Simulation summary

CaZn₂AsN [Cmcm, no. 63] was studied in r²SCAN, where its heat of formation equals -0.58 eV per atom. ThAl₄C₄ [I4/m, no. 87] was studied in r²SCAN, where its heat of formation equals -0.33 eV per atom. Within r2SCAN+rVV10, CuHg₂GaTe₄ [I4̄, no. 82] is found to have a heat of formation of -0.24 eV per atom. Within SCAN+rVV10, LaTi2AlC [P4/mmm] is found to have a heat of formation of -0.18 eV per atom. Y2RuRh3Si4 [P-4m2] was studied in r²SCAN, where its heat of formation equals -1.15 eV per atom. Within r²SCAN, Sc₄CuGaO [Cmcm, no. 63] is found to have a heat of formation of -1.17 eV per atom. Within r2SCAN+D3(BJ)-ATM, SrIn [R3̄m, no. 166] (started as R-3m) is found to have a heat of formation of -0.44 eV per atom. A random mixed crystal of Sr₄Hf₂.₂₈₆Ti₀.₇₁₄O₁₀ [I4/mmm, no. 139] was studied in r²SCAN, where its heat of formation equals -3.51 eV per atom. Within r²SCAN, rock-salt ScBi [Fm3̄m, no. 225] (no spin) is found to have a heat of formation of -0.84 eV per atom. ScGeBO5 [C2/c] was studied in r²SCAN, where its heat of formation equals -2.67 eV per atom. Cs₂RbNbSe₃Te [Cm, no. 8] was studied in MACE-MPA-0 (machine-learned potential), where its heat of formation equals -1.06 eV per atom. Within rev-vdW-DF2, ZrSe₃ [P2₁/m, no. 11] is found to have a heat of formation of -1.09 eV per atom. Within r2SCAN+rVV10, Er₂TiS₅ [P2₁/m, no. 11] is found to have a heat of formation of -1.98 eV per atom. Within r2SCAN+U, CuCo(PO₄)₂ [P2₁/m, no. 11] is found to have a heat of formation of -1.75 eV per atom. Within HSE, Cd₂Hg₂STe₃ [P3m1, no. 156] is found to have a heat of formation of -0.41 eV per atom. Ti₃Cd₂B₄ [P3̄m1, no. 164] was studied in r²SCAN, where its heat of formation equals -0.75 eV per atom. Ti5NbAl2 [I4/mmm] was studied in r²SCAN, where its heat of formation equals -0.23 eV per atom. Ca2Zn6Sn [P-3m1] was studied in r²SCAN, where its heat of formation equals -0.29 eV per atom. WO₃ [P2₁2₁2₁, no. 19] was studied in r²SCAN, where its heat of formation equals -2.31 eV per atom. In the lab, WO3 (P21/c) shows a formation enthalpy of -842.9 kJ/mol, or -2.184 eV/atom. Pt₄S₂Se₅Te [P3m1, no. 156] was studied in rVV10, where its heat of formation equals -0.35 eV per atom. CaPdSn3 [I4mm] was studied in r²SCAN, where its heat of formation equals -0.49 eV per atom. Within r²SCAN, Ba₃PtAu₂Sb₃ [R32, no. 155] is found to have a heat of formation of -1.08 eV per atom. Within r²SCAN, tiemannite (HgSe) is found to have a heat of formation of -0.26 eV per atom. Measurements on it find a formation enthalpy of -57.011 kJ/mol (α, 298 K). InPuSn₂Br₈ [P2/m, no. 10] was studied in r2SCAN+rVV10, where its heat of formation equals -1.12 eV per atom.